Calculations on Ga<sub>2</sub>AlAsBi<sub>2</sub> [P3m1] with PBEsol yield a volume per atom of 28.7 Å^3/atom.
In the lab, In2Si2O7 (Fd-3m) shows a = 9.413 Å (powder, X-ray diffraction). In the lab, In2Si2O7 (C2/m) shows a density of 5112 kg/m³, or 5.112 g/cm³. With HSE06, we obtain for indium disilicate [Fd-3m] a lattice parameter a of 9.416 Å, a calculated density of 6.330 g/cm^3, an average distance from each atom to its closest neighbor of 1.861 Å, a shortest In–X distance (X in the first shell) of 2.039 Å and a longest In–X distance (X = first-shell neighbor) of 2.039 Å.
Calculations on Y6TeO12 [R-3] (temperature: 300) with r2SCAN yield a highest principal lattice thermal conductivity (LTC) at room temperature from an r2SCAN phonon BTE calculation of 7.61 W m-1 K-1, a lattice contribution to the thermal conductivity at room temperature (directional average, single isotope per element, r2SCAN + BTE) of 6.43 W m-1 K-1, a r2SCAN BTE 4ph share of heat-carrying phonon scattering at room temperature of 5.7 %, a thermal-conductivity-weighted median phonon mean free path at room temperature from r2SCAN BTE calculations of 49.7 nm, a κ<sub>L</sub> along a at room temperature (BTE, r2SCAN) of 5.83 W m-1 K-1 and a κ<sub>ph</sub>(300 K) parallel to b from the Peierls–Boltzmann equation at the r²SCAN level of 5.83 W m-1 K-1.
Calculations on a Mo<sub>Si</sub> center in orthorhombic silicon diselenide [Ibam] (site fraction 1/12) with mBEEF (remark: doubtful: it includes the strain energy of another functional's geometry) yield a substitutional energy of 1.91 eV.
With r2SCAN + spin-orbit coupling, we obtain for electron carriers in magnesium selenate [Pnma] a S at carrier concentration 1e+18 cm⁻³ and T = 600 K of -508 μV/K, a S at carrier concentration 1e+19 cm⁻³ and T = 600 K of -312 μV/K and a S at carrier concentration 1e+20 cm⁻³ and T = 600 K of -136 μV/K.
With r2SCAN and r2SCAN+rVV10, we obtain for BaCaMgP<sub>2</sub> [Cmc2<sub>1</sub>] (remark: signs depend on the cell's orientation) an optical-phonon contribution to the Pockels tensor element r<sub>33</sub> of 1.90 pm/V, an optical-phonon contribution to the Pockels tensor element r<sub>42</sub> of -1.19 pm/V, an optical-phonon contribution to the Pockels tensor element r<sub>23</sub> of -0.97 pm/V, an optical-phonon contribution to the Pockels tensor element r<sub>13</sub> of -1.18 pm/V and an optical-phonon contribution to the Pockels tensor element r<sub>51</sub> of -0.45 pm/V.
With r2SCAN, we obtain for Ba<sub>2</sub>Pt<sub>3</sub>AgSi<sub>4</sub> [P-4m2] an E<sub>form</sub> of -0.71 eV/atom.
Calculations on monolayer MoSi2N4 on Cr(110) with r2SCAN+rVV10 with HSE06 band edges (remark: this method failed a lab check: a barrier's change between two contacts, against spectra) yield a barrier height Φ<sub>Bn</sub> of 0.013 eV and a barrier height Φ<sub>Bp</sub> of 2.364 eV.
Calculations on La<sub>2</sub>MgAl<sub>3</sub> [R-3m] with r2SCAN yield a modulus of rigidity of 42 GPa and a modulus of elasticity in tension of 103 GPa.
With r2SCAN, we obtain for Ca12Ag6Ga [Im-3] an E<sub>form</sub> of -0.21 eV/atom.
Calculations on an As<sub>Cd</sub> center in chalcopyrite cadmium tin arsenide (in the growth environment that most promotes this defect) with r2SCAN+rVV10 with HSE06 band edges (remark: further charges may be stable) yield a formation energy at the VBM for charge state +3 of 1.64 eV and a formation energy at the VBM for charge state +1 of 1.04 eV.
Calculations on a Zn<sub>Si</sub> center in Ag<sub>2</sub>SiSe<sub>3</sub> [Cmc2<sub>1</sub>] with the study of a defect (r2SCAN+rVV10, against HSE06's band edges) yield a formation energy of the defect with the Fermi level at mid-gap, under growth conditions that favour it of 0.62 eV.
With r2SCAN+rVV10, we obtain for C<sub>12</sub>H<sub>15</sub>ClO<sub>3</sub>S [C2] an E<sub>form</sub> of -0.21 eV/atom.
Calculations on P-copper(I) tetrathiomolybdate (at T = 600 K) with r2SCAN+rVV10 yield a median group velocity of heat-carrying phonons along the direction of highest thermal conductivity of 2.2 km s⁻¹ and a median lifetime of phonons carrying heat along the best-conducting direction of 7.0 ps.
Calculations on C<sub>7</sub>H<sub>6</sub>BNO<sub>3</sub> [P2<sub>1</sub>/c] with r2SCAN+rVV10 yield an electric field gradient (EFG) V<sub>zz</sub> at boron nuclei of 2.74 ×10²¹ V/m², a (V<sub>xx</sub> − V<sub>yy</sub>)/V<sub>zz</sub> at the B site of 0.67, a magnitude of the B quadrupole coupling constant of 2.69 MHz, a max. NQR freq. (B) of 1.44 MHz, an electric field gradient (EFG) V<sub>zz</sub> at nitrogen nuclei of 11.3 ×10²¹ V/m² and a (V<sub>xx</sub> − V<sub>yy</sub>)/V<sub>zz</sub> at the N site of 0.82.
With r2SCAN+U, we obtain for HgIn2UI6 [P1] an avg. Bader charge (Hg) of -0.04 e, an avg. Bader charge (In) of 0.67 e, an avg. Bader charge (U) of 2.02 e and an avg. Bader charge (I) of -0.55 e.